Simulation summary

Cs2PdBr4Cl2 (I4/mmm) was studied in r²SCAN+rVV10, where its mean atomic volume equals 31.5 Å3/atom.
Within HSE06+SOC, electron carriers in strontium scandate (#63) is found to have a Seebeck coefficient α for a doping density of 1e+18/cm³ at 300 K of -464 uV/K, a Seebeck coefficient α for a doping density of 1e+19/cm³ at 300 K of -269 uV/K, a Seebeck coefficient α for a doping density of 1e+20/cm³ at 300 K of -103 uV/K and a Seebeck coefficient α for a doping density of 1e+21/cm³ at 300 K of -27 uV/K.
ZrAu2Zn3 (#191) was studied in r2SCAN, where its bandwidth of hyperbolic dispersion equals 0.00 eV and its average interband dielectric loss factor ε″ over the 800–2500 nm band equals 37.
Within PET-OMat-S (machine-learned potential), Pu2InSi (#123) (remark: not the ground state) is found to have a mean atomic volume of 22.9 Å3/atom.
Within PBEsol, Mg6GeO8 (#225) ((001)-plane biaxial strain: +0.8%) (remark: doubtful) is found to have a directional harmonic mean hole mass ⟨1/m_h*⟩⁻¹ of 1.129 mₑ.
Ca2Zn4Al3Ga (#21) was studied in PET-OMAD-S (machine-learned potential), where its VRH shear modulus G equals 37.91 GPa, its Hill Young's modulus E_H equals 94.64 GPa, its Γ-point frequency of the computational cell's topmost phonon branch equals 297.8 cm⁻¹, its ΔH_mix relative to CaZn2Al2 (I4/mmm) and CaZn2Ga2 (I4/mmm) equals -1.806 meV per atom, its isotropic Poisson ratio (VRH) equals 0.248 and its v_L (polycrystal) equals 5.066 km/s.
Se (P-3m1) (no spin) was studied in r²SCAN+rVV10, where its mean atomic volume equals 23.9 Å3/atom. As measured, Se (P21/c) has a volume of 30.13 Å³/atom (diffraction).
Within r2SCAN, La3Pd4Ge4 (#71) is found to have a Re ε_r at 633 nm wavelength of 0.33 and an imaginary dielectric function ε_2(633 nm) of 8.9.
Y3NiPt2Zn3 (#189) was studied in r2SCAN, where its imaginary dielectric function ε_2 (interband only) at 3 eV equals 12 and its imaginary dielectric function ε_2 (interband only) at 5 eV equals 6.2.
Electrons in chalcopyrite CdSnP2 (I-42d) was studied in HSE06+SOC, where its maximum power factor divided by relaxation time at 300 K equals 1.2 ×10¹⁰ W/(m K² s), its maximum power factor divided by relaxation time at 600 K equals 3.3 ×10¹⁰ W/(m K² s) and its maximum power factor divided by relaxation time at 900 K equals 12 ×10¹⁰ W/(m K² s).
Within r²SCAN+rVV10, (NH4)2HgCl4·H2O (Pbam) is found to have an O 2p electron count per atom (filled states) of 5.0, a mean energy of the filled oxygen 2p states measured from the valence band edge of -4.24 eV, a Cl 3p electron count per atom (filled states) of 5.6 and a mean energy of the filled chlorine 3p states measured from the valence band edge of -1.34 eV.
Sr2CoReO6 (#14) was studied in r²SCAN+U, where its Curie temperature (Tc) equals 82 K, its mean-field estimate of the ordering temperature equals 131 K, its Weiss temperature θ_W equals -117 K, its magnon band width equals 85 meV, its magnon stiffness constant D equals 120 meV Å² and its exchange stiffness A equals 0.78 pJ/m.
Cd3Zn2S4Se (#160) was studied in Stillinger-Weber (force field), where its lowest zone-center optical phonon frequency (negative if imaginary) equals 47.40 cm⁻¹.
Within HSE12, tantalum monosulfide (#187) is found to have a D(E) averaged from about 0.2 eV below to about 0.2 eV above E_F of 0.442 states/eV per atom and an average Fermi velocity of 8.792 10⁵ m/s.
Ag2H2P2O7 (#70) was studied in r2SCAN, where its effective mass of holes in the c direction equals 4.5 mₑ, its hole effective mass along the a axis equals 5.2 mₑ and its effective hole mass parallel to b equals 16 mₑ.
Within r2SCAN, ordered SrGe0.5Si0.5 (#38) is found to have a product of resistivity and electron mean free path along the least favourable axis of 93.9 ×10⁻¹⁶ Ω m².
Within HSE06, silicon diphosphate (#14) is found to have a theoretical E_g of 7.50 eV.
Within r2SCAN, Nb2AuC (#166) is found to have a ⟨V_Bader⟩(Nb) of 13.0 Å3, a ⟨V_Bader⟩(Au) of 22.9 Å3 and a ⟨V_Bader⟩(C) of 11.2 Å3.
Within r2SCAN, Ni2Rh (#63) is found to have a shear modulus G of 107 GPa, an E of 276 GPa, a Poisson ratio of 0.30, a theoretical density of 10.3 g/cc, a bulk modulus under hydrostatic loading of 228 GPa and a Ranganathan–Ostoja-Starzewski anisotropy index of 0.72.
Within r²SCAN+U, Ba6YMn(BO3)6 (#2) is found to have a formation energy per atom of -3.09 eV/atom.
Sb_Te in wurtzite beryllium telluride (in the growth limit that most favours this defect) was studied in r²SCAN with HSE06 band edges, where its formation energy in the 0 charge state with the Fermi level at the valence band maximum equals 1.41 eV and its formation energy in the -1 charge state with the Fermi level at the valence band maximum equals 1.65 eV.
The 121Sb Mössbauer spectrum of BaAu2SbSe4 (I222) was studied in r²SCAN+rVV10, where its chemical isomer shift of antimony with respect to InSb equals -4.77 mm/s, its e²qQ for Sb equals -0.77 mm/s, its electric field gradient V_zz at Sb equals 1.76 ×10²¹ V/m² and its asymmetry parameter of the electric field gradient at Sb equals 0.66.
Within r2SCAN, La3Ir8Sn (R3m) is found to have a Sn 5s electron count per atom (filled states) of 1.5, a centroid of the occupied Sn 5s PDOS (E_F = 0) of -7.07 eV, a Sn 5p electron count per atom (filled states) of 2.3 and a centroid of the occupied Sn 5p PDOS (E_F = 0) of -4.03 eV.
the NiB (111)/Pr2O2S (01-11) contact was studied in r²SCAN+rVV10 with HSE06 band edges (remark: this method failed a lab check: a barrier's change between two metals on one substrate; 4f levels left out), where its electron injection barrier equals 1.52 eV and its hole injection barrier equals 2.36 eV.
Within r²SCAN+rVV10, Rb2O (100)/PbSe (100) is found to have an ideal work of separation of 0.34 J/m^2 and a shortest distance across the interface of 3.46 Å.
Ir3S8 (#148) was studied in r2SCAN, where its Ir 5d electron count per atom (filled states) equals 7.5, its centroid of the occupied Ir 5d PDOS (E_F = 0) equals -4.27 eV, its S 3p electron count per atom (filled states) equals 4.2 and its centroid of the occupied S 3p PDOS (E_F = 0) equals -5.31 eV.
tungsten(IV) sulfide (#190) was studied in r²SCAN+rVV10, where its formation energy per atom equals -0.90 eV/atom. When WS2 (P63/mmc) is measured, the formation enthalpy is -62 kcal/mol (298 K).
CaSnO2S (#99) was studied in r²SCAN shifted to the HSE06 gap, where its ordinary refractive index at 589 nm equals 2.10 and its refractive index n in the crystallographic c direction at λ = 589 nm equals 2.34.
calcium magnesium dioxide (#129) was studied in PBEsol, where its lowest zone-center optical phonon frequency (negative if imaginary) equals -119.7 cm⁻¹.
CrTeSe4 (#10) (temperature: 300 K) was studied in r²SCAN+rVV10, where its median speed of heat-carrying phonons along the highest-κ direction equals 1.9 km/s and its median heat-carrier lifetime in the most thermally conductive direction equals 19 ps.
Within r2SCAN, Y13Al2 (P-1) is found to have a formation energy per atom of -0.03 eV/atom.
Within r2SCAN, β-niobium subnitride is found to have a ρ_ph(300 K) along the best-conducting direction (r2SCAN, SOC-corrected where applicable) of 27.25 μΩ·cm.